[GGA-PBEsol] hexagonal WC (space group P-6m2): DOS near E_F (about ±0.4 eV) = 0.162 states/eV per atom
[HSE] BrK₂ORb (space group P4/mmm): calculated E_g (direct) = 1.88 eV, calculated band gap with SOC = 1.88 eV
[LDA] zinc-blende aluminium phosphide, +1% biaxial strain in the (110) plane, other dimensions held: calculated E_g = 1.54 eV; vs lab value: unstrained AlP (F-43m): band gap 2.43 eV
[HISS] Cu3N (space group Pm-3m): mean atomic volume = 13.8 Å3/atom; vs lab value: volume 13.87 Å³/atom (diffraction)
[r²SCAN+rVV10 with HSE06 band edges] P63/m Ba4Ta2O9(0001) on R3m Sb2TeSe2(0001): conduction band offset (film relative to the substrate) = 5.12 eV
[r²SCAN shifted to the HSE06 gap] Gd₂MnN₃ (space group Immm): n_∞ = 3.38, high-frequency dielectric constant = 11.4, refractive index at 589 nm = 3.55, zero-frequency electronic birefringence Δn(0) = 0.687, refractive-index anisotropy at 589 nm = 0.972, energy at which direct absorption first reaches 1 per micrometre = 1.30 eV
[r²SCAN] spinel zinc gallium oxide, at 600 K: lattice component of thermal conductivity (κ_l) = 10 W/(m·K), κ_lat without phonon-isotope scattering = 11 W/(m·K), lattice thermal conductivity at a grain size of 100 nm = 6.0 W/(m·K), thermal diffusivity of the lattice = 2.8 mm²/s, C_V per unit volume = 3.71 MJ/(m³ K), C_v-weighted anharmonic phonon linewidth as % of frequency = 3.6
[r²SCAN+rVV10+SOC] GaRh₇ (space group Fm-3m), +2.4% uniaxial strain along [001]: calculated E_g = 0.00 eV